With r2SCAN+rVV10, we obtain for CuHg2GaS4 (space group No. 82) a BTE-calculated LTC along the a axis at 300 K using r2SCAN of 0.92 W m⁻¹ K⁻¹, a lattice contribution to the thermal conductivity along b at 300 K (Boltzmann transport, r2SCAN meta-GGA) of 0.92 W m⁻¹ K⁻¹, a c-axis lattice thermal conductivity at 300 K from the Boltzmann transport equation with r2SCAN of 0.75 W m⁻¹ K⁻¹, a r2SCAN BTE mean free path Λ50 at 50% thermal conductivity accumulation at 300 K of 16.3 nm, a κL (avg., isotopically pure, 300 K, r2SCAN-BTE) of 0.87 W m⁻¹ K⁻¹ and a proportion of heat-carrying phonon scattering due to four-phonon interactions in an r2SCAN BTE calculation at 300 K of 41.8 %. Calculations on Mg4Te3Se (space group No. 115) with r²SCAN yield a BTE-calculated LTC along the a axis at 300 K using r2SCAN of 12.47 W m⁻¹ K⁻¹, a lattice contribution to the thermal conductivity along b at 300 K (Boltzmann transport, r2SCAN meta-GGA) of 12.47 W m⁻¹ K⁻¹, a c-axis lattice thermal conductivity at 300 K from the Boltzmann transport equation with r2SCAN of 10.08 W m⁻¹ K⁻¹, a r2SCAN BTE mean free path Λ50 at 50% thermal conductivity accumulation at 300 K of 101.7 nm, a κL (avg., isotopically pure, 300 K, r2SCAN-BTE) of 12.33 W m⁻¹ K⁻¹ and a proportion of heat-carrying phonon scattering due to four-phonon interactions in an r2SCAN BTE calculation at 300 K of 16.1 %. With r2SCAN+rVV10, we obtain for ErOI (space group No. 129) a BTE-calculated LTC along the a axis at 300 K using r2SCAN of 9.09 W m⁻¹ K⁻¹, a lattice contribution to the thermal conductivity along b at 300 K (Boltzmann transport, r2SCAN meta-GGA) of 9.09 W m⁻¹ K⁻¹, a c-axis lattice thermal conductivity at 300 K from the Boltzmann transport equation with r2SCAN of 0.68 W m⁻¹ K⁻¹, a r2SCAN BTE mean free path Λ50 at 50% thermal conductivity accumulation at 300 K of 15.5 nm, a κL (avg., isotopically pure, 300 K, r2SCAN-BTE) of 6.30 W m⁻¹ K⁻¹ and a proportion of heat-carrying phonon scattering due to four-phonon interactions in an r2SCAN BTE calculation at 300 K of 10.5 %. Calculations on ZnBe3Se4 (space group R3m) with r²SCAN yield a BTE-calculated LTC along the a axis at 300 K using r2SCAN of 31.80 W m⁻¹ K⁻¹, a lattice contribution to the thermal conductivity along b at 300 K (Boltzmann transport, r2SCAN meta-GGA) of 31.80 W m⁻¹ K⁻¹, a c-axis lattice thermal conductivity at 300 K from the Boltzmann transport equation with r2SCAN of 18.05 W m⁻¹ K⁻¹, a r2SCAN BTE mean free path Λ50 at 50% thermal conductivity accumulation at 300 K of 99.5 nm, a κL (avg., isotopically pure, 300 K, r2SCAN-BTE) of 32.14 W m⁻¹ K⁻¹ and a proportion of heat-carrying phonon scattering due to four-phonon interactions in an r2SCAN BTE calculation at 300 K of 9.0 %. Calculations on BaCaMgAs2 (space group Cmc21) with r2SCAN+rVV10 yield a BTE-calculated LTC along the a axis at 300 K using r2SCAN of 2.92 W m⁻¹ K⁻¹, a lattice contribution to the thermal conductivity along b at 300 K (Boltzmann transport, r2SCAN meta-GGA) of 1.86 W m⁻¹ K⁻¹, a c-axis lattice thermal conductivity at 300 K from the Boltzmann transport equation with r2SCAN of 2.07 W m⁻¹ K⁻¹, a r2SCAN BTE mean free path Λ50 at 50% thermal conductivity accumulation at 300 K of 28.2 nm, a κL (avg., isotopically pure, 300 K, r2SCAN-BTE) of 2.31 W m⁻¹ K⁻¹ and a proportion of heat-carrying phonon scattering due to four-phonon interactions in an r2SCAN BTE calculation at 300 K of 6.9 %. Calculations on Cd2Zn2TeSe3 (space group No. 5) with r²SCAN yield a BTE-calculated LTC along the a axis at 300 K using r2SCAN of 5.03 W m⁻¹ K⁻¹, a lattice contribution to the thermal conductivity along b at 300 K (Boltzmann transport, r2SCAN meta-GGA) of 5.08 W m⁻¹ K⁻¹, a c-axis lattice thermal conductivity at 300 K from the Boltzmann transport equation with r2SCAN of 5.10 W m⁻¹ K⁻¹, a r2SCAN BTE mean free path Λ50 at 50% thermal conductivity accumulation at 300 K of 122.4 nm, a κL (avg., isotopically pure, 300 K, r2SCAN-BTE) of 5.18 W m⁻¹ K⁻¹ and a proportion of heat-carrying phonon scattering due to four-phonon interactions in an r2SCAN BTE calculation at 300 K of 16.1 %. Calculations on AuScS2 (space group No. 166) with r²SCAN yield a BTE-calculated LTC along the a axis at 300 K using r2SCAN of 6.86 W m⁻¹ K⁻¹, a lattice contribution to the thermal conductivity along b at 300 K (Boltzmann transport, r2SCAN meta-GGA) of 6.86 W m⁻¹ K⁻¹, a c-axis lattice thermal conductivity at 300 K from the Boltzmann transport equation with r2SCAN of 9.56 W m⁻¹ K⁻¹, a r2SCAN BTE mean free path Λ50 at 50% thermal conductivity accumulation at 300 K of 29.1 nm, a κL (avg., isotopically pure, 300 K, r2SCAN-BTE) of 7.78 W m⁻¹ K⁻¹ and a proportion of heat-carrying phonon scattering due to four-phonon interactions in an r2SCAN BTE calculation at 300 K of 11.8 %. With r²SCAN, we obtain for KZnSb (space group No. 194) a BTE-calculated LTC along the a axis at 300 K using r2SCAN of 3.87 W m⁻¹ K⁻¹, a lattice contribution to the thermal conductivity along b at 300 K (Boltzmann transport, r2SCAN meta-GGA) of 3.87 W m⁻¹ K⁻¹, a c-axis lattice thermal conductivity at 300 K from the Boltzmann transport equation with r2SCAN of 0.93 W m⁻¹ K⁻¹, a r2SCAN BTE mean free path Λ50 at 50% thermal conductivity accumulation at 300 K of 22.7 nm, a κL (avg., isotopically pure, 300 K, r2SCAN-BTE) of 2.93 W m⁻¹ K⁻¹ and a proportion of heat-carrying phonon scattering due to four-phonon interactions in an r2SCAN BTE calculation at 300 K of 17.0 %. With r²SCAN, we obtain for Y2SiSe (space group I41/amd) (remark: without scattering by electrons; metallic, and in good metals electrons carry most of the heat; the lattice part leaves out scattering by electrons, so may be too high) a BTE-calculated LTC along the a axis at 300 K using r2SCAN of 22.58 W m⁻¹ K⁻¹, a lattice contribution to the thermal conductivity along b at 300 K (Boltzmann transport, r2SCAN meta-GGA) of 22.58 W m⁻¹ K⁻¹, a c-axis lattice thermal conductivity at 300 K from the Boltzmann transport equation with r2SCAN of 19.52 W m⁻¹ K⁻¹, a κL (avg., isotopically pure, 300 K, r2SCAN-BTE) of 22.46 W m⁻¹ K⁻¹ and a max. principal κL (300 K, BTE, r2SCAN) of 22.58 W m⁻¹ K⁻¹. As measured, GeO2 (P42/mnm) has a thermal conductivity of 52.9 W/(m K) (film, 1100 nm, along c, 300 K, time-domain thermoreflectance). Calculations on cristobalite-type GeO2 (space group No. 92) with r²SCAN yield a BTE-calculated LTC along the a axis at 300 K using r2SCAN of 5.32 W m⁻¹ K⁻¹, a lattice contribution to the thermal conductivity along b at 300 K (Boltzmann transport, r2SCAN meta-GGA) of 5.32 W m⁻¹ K⁻¹, a c-axis lattice thermal conductivity at 300 K from the Boltzmann transport equation with r2SCAN of 8.81 W m⁻¹ K⁻¹, a r2SCAN BTE mean free path Λ50 at 50% thermal conductivity accumulation at 300 K of 14.3 nm, a κL (avg., isotopically pure, 300 K, r2SCAN-BTE) of 6.56 W m⁻¹ K⁻¹ and a proportion of heat-carrying phonon scattering due to four-phonon interactions in an r2SCAN BTE calculation at 300 K of 34.4 %. With r2SCAN+rVV10, we obtain for Sr2AsBr (space group R-3m) a BTE-calculated LTC along the a axis at 300 K using r2SCAN of 2.46 W m⁻¹ K⁻¹, a lattice contribution to the thermal conductivity along b at 300 K (Boltzmann transport, r2SCAN meta-GGA) of 2.46 W m⁻¹ K⁻¹, a c-axis lattice thermal conductivity at 300 K from the Boltzmann transport equation with r2SCAN of 1.46 W m⁻¹ K⁻¹, a r2SCAN BTE mean free path Λ50 at 50% thermal conductivity accumulation at 300 K of 12.5 nm, a κL (avg., isotopically pure, 300 K, r2SCAN-BTE) of 2.14 W m⁻¹ K⁻¹ and a proportion of heat-carrying phonon scattering due to four-phonon interactions in an r2SCAN BTE calculation at 300 K of 20.8 %. Calculations on Mg2ZnO3 (space group No. 164) with r²SCAN yield a BTE-calculated LTC along the a axis at 300 K using r2SCAN of 14.30 W m⁻¹ K⁻¹, a lattice contribution to the thermal conductivity along b at 300 K (Boltzmann transport, r2SCAN meta-GGA) of 14.30 W m⁻¹ K⁻¹, a c-axis lattice thermal conductivity at 300 K from the Boltzmann transport equation with r2SCAN of 8.80 W m⁻¹ K⁻¹, a r2SCAN BTE mean free path Λ50 at 50% thermal conductivity accumulation at 300 K of 12.7 nm, a κL (avg., isotopically pure, 300 K, r2SCAN-BTE) of 12.93 W m⁻¹ K⁻¹ and a proportion of heat-carrying phonon scattering due to four-phonon interactions in an r2SCAN BTE calculation at 300 K of 9.6 %. Calculations on TlEr3Te2 (space group No. 71) with r2SCAN+rVV10 (remark: without scattering by electrons; metallic, and in good metals electrons carry most of the heat; the lattice part leaves out scattering by electrons, so may be too high) yield a BTE-calculated LTC along the a axis at 300 K using r2SCAN of 8.58 W m⁻¹ K⁻¹, a lattice contribution to the thermal conductivity along b at 300 K (Boltzmann transport, r2SCAN meta-GGA) of 16.22 W m⁻¹ K⁻¹, a c-axis lattice thermal conductivity at 300 K from the Boltzmann transport equation with r2SCAN of 7.97 W m⁻¹ K⁻¹, a κL (avg., isotopically pure, 300 K, r2SCAN-BTE) of 11.08 W m⁻¹ K⁻¹ and a max. principal κL (300 K, BTE, r2SCAN) of 16.22 W m⁻¹ K⁻¹. Calculations on SrFe2OS2 (space group No. 59) with r²SCAN (remark: without scattering by spins) yield a BTE-calculated LTC along the a axis at 300 K using r2SCAN of 5.48 W m⁻¹ K⁻¹, a lattice contribution to the thermal conductivity along b at 300 K (Boltzmann transport, r2SCAN meta-GGA) of 3.83 W m⁻¹ K⁻¹, a c-axis lattice thermal conductivity at 300 K from the Boltzmann transport equation with r2SCAN of 3.75 W m⁻¹ K⁻¹, a κL (avg., isotopically pure, 300 K, r2SCAN-BTE) of 4.37 W m⁻¹ K⁻¹ and a max. principal κL (300 K, BTE, r2SCAN) of 5.48 W m⁻¹ K⁻¹. Calculations on Zn2HfO4 (space group No. 12) with r²SCAN yield a BTE-calculated LTC along the a axis at 300 K using r2SCAN of 8.41 W m⁻¹ K⁻¹, a lattice contribution to the thermal conductivity along b at 300 K (Boltzmann transport, r2SCAN meta-GGA) of 16.80 W m⁻¹ K⁻¹, a c-axis lattice thermal conductivity at 300 K from the Boltzmann transport equation with r2SCAN of 12.28 W m⁻¹ K⁻¹, a r2SCAN BTE mean free path Λ50 at 50% thermal conductivity accumulation at 300 K of 74.5 nm, a κL (avg., isotopically pure, 300 K, r2SCAN-BTE) of 12.52 W m⁻¹ K⁻¹ and a proportion of heat-carrying phonon scattering due to four-phonon interactions in an r2SCAN BTE calculation at 300 K of 8.0 %. Calculations on Sr2SiO4 (space group No. 62) with r²SCAN yield a BTE-calculated LTC along the a axis at 300 K using r2SCAN of 4.39 W m⁻¹ K⁻¹, a lattice contribution to the thermal conductivity along b at 300 K (Boltzmann transport, r2SCAN meta-GGA) of 3.01 W m⁻¹ K⁻¹, a c-axis lattice thermal conductivity at 300 K from the Boltzmann transport equation with r2SCAN of 4.25 W m⁻¹ K⁻¹, a r2SCAN BTE mean free path Λ50 at 50% thermal conductivity accumulation at 300 K of 41.7 nm, a κL (avg., isotopically pure, 300 K, r2SCAN-BTE) of 3.94 W m⁻¹ K⁻¹ and a proportion of heat-carrying phonon scattering due to four-phonon interactions in an r2SCAN BTE calculation at 300 K of 5.0 %. Calculations on ilmenite NaBiO3 (space group R-3) with r²SCAN yield a BTE-calculated LTC along the a axis at 300 K using r2SCAN of 6.50 W m⁻¹ K⁻¹, a lattice contribution to the thermal conductivity along b at 300 K (Boltzmann transport, r2SCAN meta-GGA) of 6.50 W m⁻¹ K⁻¹, a c-axis lattice thermal conductivity at 300 K from the Boltzmann transport equation with r2SCAN of 2.41 W m⁻¹ K⁻¹, a r2SCAN BTE mean free path Λ50 at 50% thermal conductivity accumulation at 300 K of 33.4 nm, a κL (avg., isotopically pure, 300 K, r2SCAN-BTE) of 5.13 W m⁻¹ K⁻¹ and a proportion of heat-carrying phonon scattering due to four-phonon interactions in an r2SCAN BTE calculation at 300 K of 8.3 %. With r²SCAN, we obtain for Mn3GeO8 (space group No. 6) (remark: without scattering by spins) a BTE-calculated LTC along the a axis at 300 K using r2SCAN of 28.99 W m⁻¹ K⁻¹, a lattice contribution to the thermal conductivity along b at 300 K (Boltzmann transport, r2SCAN meta-GGA) of 65.85 W m⁻¹ K⁻¹, a c-axis lattice thermal conductivity at 300 K from the Boltzmann transport equation with r2SCAN of 27.24 W m⁻¹ K⁻¹, a κL (avg., isotopically pure, 300 K, r2SCAN-BTE) of 41.35 W m⁻¹ K⁻¹ and a max. principal κL (300 K, BTE, r2SCAN) of 65.85 W m⁻¹ K⁻¹. With r²SCAN, we obtain for Ag3Ga3SiS8 (space group No. 81) a BTE-calculated LTC along the a axis at 300 K using r2SCAN of 1.13 W m⁻¹ K⁻¹, a lattice contribution to the thermal conductivity along b at 300 K (Boltzmann transport, r2SCAN meta-GGA) of 1.13 W m⁻¹ K⁻¹, a c-axis lattice thermal conductivity at 300 K from the Boltzmann transport equation with r2SCAN of 1.00 W m⁻¹ K⁻¹, a r2SCAN BTE mean free path Λ50 at 50% thermal conductivity accumulation at 300 K of 35.6 nm, a κL (avg., isotopically pure, 300 K, r2SCAN-BTE) of 1.09 W m⁻¹ K⁻¹ and a proportion of heat-carrying phonon scattering due to four-phonon interactions in an r2SCAN BTE calculation at 300 K of 24.1 %. Calculations on AgCd2InSe4 (space group I-42m) with r2SCAN+rVV10 yield a BTE-calculated LTC along the a axis at 300 K using r2SCAN of 1.38 W m⁻¹ K⁻¹, a lattice contribution to the thermal conductivity along b at 300 K (Boltzmann transport, r2SCAN meta-GGA) of 1.38 W m⁻¹ K⁻¹, a c-axis lattice thermal conductivity at 300 K from the Boltzmann transport equation with r2SCAN of 1.51 W m⁻¹ K⁻¹, a r2SCAN BTE mean free path Λ50 at 50% thermal conductivity accumulation at 300 K of 31.6 nm, a κL (avg., isotopically pure, 300 K, r2SCAN-BTE) of 1.43 W m⁻¹ K⁻¹ and a proportion of heat-carrying phonon scattering due to four-phonon interactions in an r2SCAN BTE calculation at 300 K of 39.0 %. Calculations on CaZn7O8 (space group No. 156) with r²SCAN yield a BTE-calculated LTC along the a axis at 300 K using r2SCAN of 12.71 W m⁻¹ K⁻¹, a lattice contribution to the thermal conductivity along b at 300 K (Boltzmann transport, r2SCAN meta-GGA) of 12.71 W m⁻¹ K⁻¹, a c-axis lattice thermal conductivity at 300 K from the Boltzmann transport equation with r2SCAN of 13.91 W m⁻¹ K⁻¹, a r2SCAN BTE mean free path Λ50 at 50% thermal conductivity accumulation at 300 K of 41.4 nm, a κL (avg., isotopically pure, 300 K, r2SCAN-BTE) of 13.76 W m⁻¹ K⁻¹ and a proportion of heat-carrying phonon scattering due to four-phonon interactions in an r2SCAN BTE calculation at 300 K of 8.1 %. With r²SCAN, we obtain for K2SnS3 (space group No. 2) a BTE-calculated LTC along the a axis at 300 K using r2SCAN of 0.49 W m⁻¹ K⁻¹, a lattice contribution to the thermal conductivity along b at 300 K (Boltzmann transport, r2SCAN meta-GGA) of 0.60 W m⁻¹ K⁻¹, a c-axis lattice thermal conductivity at 300 K from the Boltzmann transport equation with r2SCAN of 0.71 W m⁻¹ K⁻¹, a r2SCAN BTE mean free path Λ50 at 50% thermal conductivity accumulation at 300 K of 6.8 nm, a κL (avg., isotopically pure, 300 K, r2SCAN-BTE) of 0.62 W m⁻¹ K⁻¹ and a proportion of heat-carrying phonon scattering due to four-phonon interactions in an r2SCAN BTE calculation at 300 K of 17.0 %.